First-principles data

Zr2N in P-3m1
functional: r2SCAN
volume: 16 Å³/atom

Cu$_{2}$GaBS$_{4}$ in #40
functional: r2SCAN
volume: 16 Å³/atom

SNF in #114
functional: r²SCAN+D3(BJ)
volume: 14 Å³/atom

Sr$_{3}$MoO$_{6}$ in #148
functional: r²SCAN+U
volume: 16 Å³/atom

Ba$_{2}$PBr in #166
functional: PBEsol
volume: 36 Å³/atom

TaVP$_{2}$O$_{10}$ in #99, under 2 GPa pressure
functional: PET-OMat-S (machine-learned potential)
volume: 12 Å³/atom

ordered Mg$_{0.5}$Zn$_{0.5}$O in #129, -1.5% axial strain in the [100] direction
functional: rigid-ion Morse (force field)
volume: 9 Å³/atom

CaMgTi$_{4}$O$_{10}$ in #38, -1% axial strain in the [001] direction
functional: HSE06
volume: 14 Å³/atom

InN (indium nitride) in #55
functional: r2SCAN
volume: 16 Å³/atom
measured: InN (P63mc): volume = 15.39 Å³/atom (diffraction)

K$_{3}$Pr$_{2}$HoS$_{6}$ in #12
functional: r²SCAN+rVV10
volume: 27 Å³/atom

MnTiTe$_{4}$ in #164
functional: r²SCAN+rVV10
volume: 27 Å³/atom

MgK$_{2}$ZnH$_{4}$F$_{2}$ in #139
functional: PBEsol+D3(BJ)
volume: 12 Å³/atom

NaAlSi2N4 in Pc
functional: r²SCAN+rVV10
volume: 10 Å³/atom

Cu2AlBTe4 in I-4
functional: r2SCAN
volume: 24 Å³/atom

Hf$_{2}$NbMo$_{3}$ in #166
functional: r2SCAN
volume: 18 Å³/atom

MgLaYAl in #216
functional: vdW-DF2
volume: 28 Å³/atom

CaRh6Sb3As in P-6m2
functional: r2SCAN
volume: 17 Å³/atom

monoclinic BaCO3 in P21/m
functional: PBEsol
volume: 15 Å³/atom
measured: BaCO3 (Pnma): volume = 15.19 Å³/atom (diffraction)

PdPt$_{4}$Cu$_{4}$ in #139
functional: r2SCAN
volume: 14 Å³/atom

Pr$_{3}$Lu$_{3}$CrSbTe in #189
functional: r2SCAN
volume: 29 Å³/atom

Mn$_{5}$O$_{8}$ in #148
functional: HSE06
volume: 11 Å³/atom
measured: Mn5O8 (C2/m): volume = 10.42 Å³/atom (diffraction)

InAl4P4As in R3m
functional: PET-OMat-S (machine-learned potential)
volume: 22 Å³/atom

IrAgCu$_{2}$ in #10
functional: LDA
volume: 13 Å³/atom

Pb2Cd2STe3 in C2/m
functional: r2SCAN
volume: 29 Å³/atom